Computed values

At the DFT (r2SCAN) level, high-temperature LaIr₂Si₂ shows a reflectance (450 nm) of 41 %, a reflectance (550 nm) of 48 %, a reflectance (633 nm) of 48 % and a reflectance (650 nm) of 48 %.
At the PET-MAD-S 1.6 (machine-learned potential) level, rock-salt CdS (space group Fm3̄m, cubic) shows a volume of 20.2 Å³ per atom. Experimentally, CdS (F-43m) has a volume of 24.81 Å³/atom (diffraction).